DFT results

Stillinger-Weber (force field) gives HgCd₃Se₄ (space group I4̄2m, tetragonal) (remark: without LO-TO splitting) an ω_max(Γ) of 252 cm^-1.
DFT-r2SCAN predicts that K4CaF6 (space group R-3c) has a bulk modulus of 32 GPa.
r²SCAN+rVV10 gives HfAc₃K₃S₈ (space group R3̄m, rhombohedral) a distance to the convex hull of 55 meV per atom, an E_coh of 5.13 eV per atom, a crystal density of 4.43 g/cm^3 and a DFT+SOC formation energy of -2.086 eV per atom.
r²SCAN+rVV10 gives non-crystalline SiO₂-Y₂O₃-K₂O-CaO (18.4 mol% Y₂O₃, 8.2 mol% K₂O and 7.6 mol% CaO, balance SiO₂) (remark: a learned potential made the glass) a harmonic specific heat at 100 K of 0.257 J/g·K, a harmonic specific heat at 150 K of 0.378 J/g·K, a harmonic specific heat at 200 K of 0.471 J/g·K, a harmonic specific heat at 250 K of 0.544 J/g·K, a harmonic specific heat at 300 K of 0.603 J/g·K and a harmonic specific heat at 400 K of 0.687 J/g·K.
DFT-r2SCAN gives SrZr₄P₆O₂₄ (space group R3̄, rhombohedral) (at T = 300 K) a constant-volume heat capacity of 1.85 MJ/(m³ K).
r²SCAN+rVV10 gives P-62m TaN(11-20) on C2/m SrBi2O4(100) a shortest film–substrate distance of 3.17 Å.
DFT-r2SCAN predicts that TiBaO₃ (space group C2/c, monoclinic) (at T = 300 K) has a cutoff frequency for 50% of the phonon heat transport of 61 cm^-1 and a cutoff frequency for 90% of the phonon heat transport of 354 cm^-1.
DFT-r2SCAN gives a neutral cesium monovacancy in CsPO₂F₂ (space group Pnma, orthorhombic) (under cesium-rich conditions) a formation energy before relaxation of 6.79 eV and a change in total magnetization of 1 Bohr magnetons.
r²SCAN+rVV10 with HSE06 band edges predicts that a film of NaI(100) on ZnTe(110) has a hole barrier from NaI into ZnTe of -1.30 eV and an electron barrier from ZnTe into NaI of 1.14 eV.
DFT-r2SCAN gives triple perovskite Os₂Ba₃LiO₉ a cell volume per atom of 14 Å3/atom. Experiment gives it a volume of 13.75 Å³/atom (diffraction).
r²SCAN+U gives MnH₂S₂O₈ (space group P2₁/c, monoclinic) a mean phonon frequency ⟨ω⟩ for Mn atoms of 183 cm^-1, a mean phonon frequency ⟨ω⟩ for H atoms of 1632 cm^-1, a mean phonon frequency ⟨ω⟩ for S atoms of 682 cm^-1 and a mean phonon frequency ⟨ω⟩ for O atoms of 504 cm^-1.
MACE-MPA-0 (machine-learned potential) gives ScWO4 (space group Cmmm) (remark: doubtful: it relaxed to a cell whose proportions differ from the given one's by over 8%) a GH of 83.01 GPa, a VRH-averaged elastic modulus E of 216.6 GPa, a Hill-averaged Poisson ratio of 0.305, a longitudinal sound velocity vl (polycrystalline) of 6.700 km/s, a transverse sound velocity vt of the polycrystalline aggregate of 3.550 km/s and a ΘD (elastic) of 511.7 K.
r²SCAN+rVV10 gives C8H21NO4S (space group P-1) a distance to the convex hull of 80 meV per atom, an E_coh of 4.14 eV per atom and a crystal density of 1.36 g/cm^3.
DFT-r2SCAN predicts that Ag₄Mg₇Ba₃ (space group C2/m, monoclinic) has a 5p-projected electron count per Ba site in the occupied bands of 6.0, a Ba 5p-band center vs. EF (occupied states) of -13.99 eV, a 4d-projected electron count per Ag site in the occupied bands of 9.9 and an Ag 4d-band center vs. EF (occupied states) of -5.08 eV.
DFT-r2SCAN predicts that Nb₃CaO₆ (space group Immm, orthorhombic) has a phonon free energy Fph(50 K) of 65 meV per atom, a phonon free energy Fph(100 K) of 64 meV per atom, a phonon free energy Fph(200 K) of 56 meV per atom, a phonon free energy Fph(298 K) of 41 meV per atom, a phonon free energy Fph(600 K) of -42 meV per atom and a phonon free energy Fph(1000 K) of -207 meV per atom.
DFT-r2SCAN predicts that a boron-on-magnesium substitution adjacent to a nitrogen-on-oxygen substitution in MgO has a metastable (3+/2+) thermodynamic transition level above the valence band edge of 0.87 eV, a metastable (2+/1+) thermodynamic transition level above the valence band edge of 0.12 eV, a metastable (1+/0) thermodynamic transition level above the valence band edge of 0.48 eV, a metastable (0/1-) thermodynamic transition level above the valence band edge of 5.43 eV and a metastable (1-/2-) thermodynamic transition level above the valence band edge of 5.36 eV.